In the lab, CuNbO3 (C2/m) shows a band gap of 2.0 eV. According to r2SCAN+SOC, monoclinic CuNbO3 in #12 has a r2SCAN gap with SOC of 1.22 eV.
At the r2SCAN+SOC level, rhombohedral Bi3O3(AsO4) in #160 shows a r2SCAN gap with SOC of 2.39 eV.
According to r2SCAN+SOC, monoclinic Fr2HgTe2 in #12 has a r2SCAN gap with SOC of 1.66 eV.
At the r2SCAN+SOC level, K2B12F12·2H2O in P21/c shows a r2SCAN gap with SOC of 3.06 eV.
At the r2SCAN+SOC level, SnClF3 in R-3 shows a r2SCAN gap with SOC of 2.83 eV.
According to r2SCAN+SOC, trigonal PbTaSbO6 in #163 has a r2SCAN gap with SOC of 2.15 eV.
According to r2SCAN+SOC, tetragonal Nb9O21(PO4) in #82 has a r2SCAN gap with SOC of 2.70 eV.
According to r2SCAN+SOC, orthorhombic Ag3CuSe2 in #72 has a r2SCAN gap with SOC of 0.54 eV.